Computed values

We ran r2SCAN+rVV10 on an ultrathin sheet of GeS2Sb2Te2 in R3m (N = 2 layers) and found that its energy of cleavage is 0.3 J m-2.
When HfNbC2 in P4/mmm is calculated with r²SCAN, the elastic Debye temperature θ_D is 649.7 K.
We ran r2SCAN, from the Fermi surface on CuSi2Zr in P4/nmm and found that its mean plasma frequency is 4.22 eV.
When an ultrathin sheet of Ge2S5SbSc (bilayer, 180° twist, S on top of S) is calculated with r2SCAN+rVV10, the a is 3.801 Å, the average nearest-neighbor distance is 2.625 Å, the thickness excluding van der Waals radii is 28.41 Å and the centre-to-centre interlayer spacing is 16.01 Å.
When F2MoNaO in Imma is calculated with r²SCAN, the maximal altermagnetic spin-splitting energy is 0.05 eV, the average AM spin splitting is 0.008 eV and the energy of the lowest non-altermagnetic order relative to the lowest altermagnetic order is 14.3 meV per magnetic atom.
When Cu2NaSi in R-3m is calculated with r²SCAN, the mass per unit volume is 4.01 g/cm^3, the signed distance to the hull of all other phases (positive above) is 20 meV per atom, the cohesive energy per atom is 3.45 eV per atom and the electronic DOS g(E_F) is 0.30 per eV per atom.
When TaTc2Ti2 in I4mm is calculated with r2SCAN+rVV10, the mass per unit volume is 10.20 g/cm^3, the cohesive energy per atom is 6.76 eV per atom and the electronic DOS g(E_F) is 0.878 per eV per atom.
When EuO6TaW in P4mm is calculated with r²SCAN, the shear modulus G is 91 GPa and the Young modulus is 239 GPa.
When AuF6Rb in P4_2/mcm is calculated with r²SCAN, the mass per unit volume is 4.51 g/cm^3 and the cohesive energy per atom is 2.86 eV per atom.
We ran r²SCAN on Ga2HfSe4 in P3m1 and found that its theoretical bandgap is 0.8 eV.
When Cs2SiP2 in Ibam is calculated with r²SCAN, the heat of formation is -0.6 eV per atom.
We ran r²SCAN on BBeCo in Cmcm and found that its mass per unit volume is 5.64 g/cm^3 and its electronic DOS g(E_F) is 0.33 per eV per atom.
When Zn2CoO4 in Imma is calculated with GGA-PBE, the mass per unit volume is 5.78 g/cm^3, the signed distance to the hull of all other phases (positive above) is 47 meV per atom, the cohesive energy per atom is 3.99 eV per atom and the electronic DOS g(E_F) is 0.51 per eV per atom.
We ran RPBE on Be3KLi2P3 in P6_3/mmc (compare: mixture) and found that its V_0 (RPBE) is 16.72 A^3/atom and its E_form (GGA-RPBE) is -0.500 eV per atom.
We ran PET-OMAD-S (machine-learned potential) on CsCl-type IRb and found that its atomic volume is 41 A^3/atom. Experimentally, IRb (Fm-3m) has a volume of 49.21 Å³/atom (diffraction).
We ran r2SCAN+U on NiO2Zn in Fd-3m and found that its magnetization M is 0.0 μB/atom.